{"compound": "La-Mg-Ni compound LaMg₂Ni₉", "space_group": "R3̄m, No. 166", "method": "r2SCAN meta-GGA", "Δa/a (%) per 1% ΔV/V": 0.35, "percentage lattice strain Δc/c at 1% volume dilatation": 0.30}
{"compound": "C₁₄H₁₁ClN₂OS", "space_group": "P1̄, No. 2", "method": "r²SCAN+rVV10", "E_hull [meV atom⁻¹]": 236, "cohesive energy per atom [eV/atom]": 5.11, "crystallographic density Dx [g/cm3]": 1.54}
{"compound": "La₇SbP₅", "space_group": "Cmcm, No. 63", "method": "r²SCAN+rVV10", "ΔHf [eV/atom]": -1.67}
{"compound": "Y₃CSb", "space_group": "Cmmm, No. 65", "method": "r2SCAN meta-GGA", "N(EF) including spin-orbit coupling [per eV per atom]": 0.46}
{"compound": "Se2S", "space_group": "P1", "system": "holes", "method": "HSE06 + spin-orbit coupling", "maximum power factor per unit relaxation time (PF/τ) at room temperature [×10¹⁰ W/(m K² s)]": 13, "maximum power factor per unit relaxation time (PF/τ) at 600 K [×10¹⁰ W/(m K² s)]": 28, "maximum power factor per unit relaxation time (PF/τ) at 900 K [×10¹⁰ W/(m K² s)]": 36}
{"compound": "potassium lithium manganese bromide (KLiMnBr₆)", "space_group": "P312, No. 149", "method": "r²SCAN+U+rVV10", "site-projected magnetic moment of Mn [Bohr magnetons]": 3.57, "site-projected magnetic moment of Br [Bohr magnetons]": -0.09}
{"compound": "Zr-Ti-Mo-Cu compound ZrTiMoCu", "space_group": "F4̄3m, No. 216", "method": "r2SCAN meta-GGA", "average Bader volume of Zr [Å3]": 14.4, "average Bader volume of Ti [Å3]": 11.2, "average Bader volume of Mo [Å3]": 23.1, "average Bader volume of Cu [Å3]": 16.9}
{"compound": "zinc tantalate (ZnTa₂O₆)", "space_group": "Imm2, No. 44", "method": "r2SCAN meta-GGA", "absolute value of the nuclear quadrupole coupling constant of tantalum [MHz]": 806, "highest-frequency Ta NQR line [MHz]": 163}
{"compound": "NpHO", "space_group": "R3̄m, No. 166", "method": "r2SCAN meta-GGA", "E_hull [meV atom⁻¹]": 0.0, "cohesive energy per atom [eV/atom]": 5.39, "crystallographic density Dx [g/cm3]": 10.04, "spin-orbit-corrected formation energy per atom [eV/atom]": -2.162}
{"compound": "ScV₀.₂₅P₀.₇₅O₄", "space_group": "I4₁/amd, No. 141", "system": "configurationally random alloy", "method": "HSE06 hybrid DFT", "theoretical fundamental gap including spin–orbit effects [eV]": 4.83}
{"compound": "bcc elemental sodium", "system": "-2.25% biaxial strain in the (111) plane", "experiment": "unstrained Na (Im-3m): volume 37.98 Å³/atom (78 K, diffraction)", "method": "rVV10", "remark": "doubtful: the k-mesh, or the interpolation on it, may be too coarse", "V/N [Å^3/atom]": 33.7}
{"compound": "scandium gallium oxide (Sc₃GaO)", "space_group": "Cmcm, No. 63", "method": "r2SCAN meta-GGA", "principal EFG component Vzz at the Ga site [×10²¹ V/m²]": 9.59, "Ga quadrupolar asymmetry parameter ηQ": 0.35, "absolute value of the nuclear quadrupole coupling constant of gallium [MHz]": 39.7, "highest-frequency Ga NQR line [MHz]": 20.2, "principal EFG component Vzz at the O site [×10²¹ V/m²]": 1.25, "O quadrupolar asymmetry parameter ηQ": 0.17}
{"compound": "La-Ni-Pb compound La₁₂Ni₆Pb", "space_group": "Im3̄, No. 204", "method": "r2SCAN meta-GGA", "V/N [Å^3/atom]": 28.4}
{"compound": "Mg-Hf-Ir-Al compound MgHfIrAl", "space_group": "F4̄3m, No. 216", "method": "DFT-LDA", "polycrystalline Poisson's ratio ν (Hill average)": 0.311, "polycrystalline P-wave velocity [km s⁻¹]": 4.906, "aggregate shear-wave velocity VS [km s⁻¹]": 2.570, "elastic Debye temperature θD [K]": 342.1}
{"compound": "calcium ruthenium antimonide (CaRu₂Sb₃)", "space_group": "Cmcm, No. 63", "method": "r2SCAN meta-GGA", "reflectivity for light of wavelength 450 nm [%]": 46, "reflectivity for light of wavelength 550 nm [%]": 47, "reflectivity for light of wavelength 633 nm [%]": 46, "reflectivity for light of wavelength 650 nm [%]": 46}
{"compound": "Ti₃PdPt₂In₂Al", "space_group": "Amm2, No. 38", "method": "r2SCAN meta-GGA", "titanium 3d density of states at the Fermi energy per eV per titanium atom": 0.34, "palladium 4d density of states at the Fermi energy per eV per palladium atom": 0.051, "platinum 5d density of states at the Fermi energy per eV per platinum atom": 0.20, "indium 5s density of states at the Fermi energy per eV per indium atom": 0.012, "indium 5p density of states at the Fermi energy per eV per indium atom": 0.050, "aluminum 3p density of states at the Fermi energy per eV per aluminum atom": 0.057}
{"compound": "barium strontium iridium sulfide (Ba₇SrIr₂S₁₂)", "space_group": "R32, No. 155", "method": "r2SCAN meta-GGA", "ΔH_mix relative to Ba₄IrS₆ (R3̄c) and Sr₄IrS₆ (R3̄c) [meV atom⁻¹]": -12.92}
{"compound": "Hf-Pd-Ga compound HfPdGa", "space_group": "P6̄2m, No. 189", "method": "r2SCAN meta-GGA", "crystallographic density Dx [g/cm3]": 11.54, "ΔE vs. competing phases [meV atom⁻¹]": 11, "cohesive energy per atom [eV/atom]": 5.20, "DOS at the Fermi level [per eV per atom]": 0.26}
{"compound": "calcium palladium germanide (CaPd₃Ge)", "space_group": "P4mm, No. 99", "method": "r2SCAN meta-GGA", "product of resistivity and electron mean free path along the least favourable axis [×10⁻¹⁶ Ω m²]": 23.4}
{"compound": "Mg-Au compound Mg₂Au", "space_group": "Pnma, No. 62", "method": "r2SCAN meta-GGA", "remark": "without LO-TO splitting", "maximum zone-center phonon frequency (no LO-TO splitting) [cm^-1]": 292}
{"compound": "Mg2Zn3S5", "space_group": "Imm2", "system": "+1% uniaxial strain along [010]", "method": "r2SCAN meta-GGA", "average electron effective mass [m_0]": 0.23}
{"compound": "Ag₂CuAsO₄", "space_group": "P1, No. 1", "method": "r2SCAN meta-GGA", "remark": "signs depend on the cell's orientation", "piezoelectric constant e11 [C m⁻²]": -0.24, "piezoelectric constant e12 [C m⁻²]": -0.20, "piezoelectric constant e13 [C m⁻²]": -0.31, "piezoelectric constant e14 [C m⁻²]": 0.41, "piezoelectric constant e15 [C m⁻²]": -0.02, "piezoelectric constant e16 [C m⁻²]": -0.14}
{"compound": "hafnium tantalum molybdenum silicide (Hf₂TaMoSi₂)", "space_group": "Pmc2₁, No. 26", "system": "neutral interstitial Ta (Taᵢ), 24-atom cell, from the pure elements", "method": "MS-B86bl", "remark": "doubtful: it includes the strain energy of another functional's geometry", "formation energy [eV]": 6.71}
{"compound": "(112̄0)-oriented hexagonal ErGaO₃ surface", "method": "r2SCAN meta-GGA", "γ_surf [J m-2]": 0.99}
{"compound": "strontium manganese platinum antimonide (Sr₂MnPt₃Sb₄)", "space_group": "P4̄m2, No. 115", "method": "r2SCAN meta-GGA", "strontium 4d density of states at the Fermi energy per eV per strontium atom": 0.18, "manganese 3d density of states at the Fermi energy per eV per manganese atom": 0.37, "platinum 5d density of states at the Fermi energy per eV per platinum atom": 0.25, "antimony 5s density of states at the Fermi energy per eV per antimony atom": 0.034, "antimony 5p density of states at the Fermi energy per eV per antimony atom": 0.30}
{"compound": "trilithium niobate (Li₃NbO₄)", "space_group": "P2/c, No. 13", "system": "Li-site Mn (Mn_{Li}), site 2f at 0.5 0.87 0.25, in the growth that favours it most", "method": "r²SCAN with HSE06 band edges", "remark": "further charges may be stable", "formation energy at the VBM for charge state +3 [eV]": -8.89, "formation energy at the VBM for charge state +2 [eV]": -6.37, "formation energy at the VBM for charge state +1 [eV]": -3.33}
{"compound": "Ag3Au2Bi2", "space_group": "C2/m", "method": "r2SCAN meta-GGA", "occupation n_6p per Bi atom": 3.4, "EF-referenced center of mass of the occupied Bi 6p partial DOS [eV]": -3.29}
{"compound": "La-Mg-Ni-Zn compound LaMgNiZn₂", "space_group": "Imm2, No. 44", "method": "r2SCAN meta-GGA", "Fermi-level density of states [per eV per atom]": 0.62}
{"compound": "potassium magnesium telluride (K₂MgTe₄)", "space_group": "I4̄2d, No. 122", "method": "r²SCAN+rVV10", "ΔHf [eV/atom]": -0.84}
{"compound": "Y₁₀Sb₃Se₇", "space_group": "C2/m, No. 12", "method": "r²SCAN+rVV10", "EF-referenced center of mass of the occupied Se 4p partial DOS [eV]": -5.15}
{"compound": "film of cubic YZn(100) on rhombohedral NaHoS₂(101̄4)", "method": "r²SCAN+rVV10 with HSE06 band edges", "remark": "this method failed a lab check: a barrier's change between two metals on one substrate; 4f levels left out", "Schottky barrier Φn [eV]": 0.16, "Schottky barrier Φp [eV]": 2.95}
{"compound": "Ca2MgWO6", "space_group": "P21/c", "experiment": "static permittivity 18.37 (polycrystal, microwave dielectric measurement)", "method": "r2SCAN meta-GGA", "static k value": 19.2}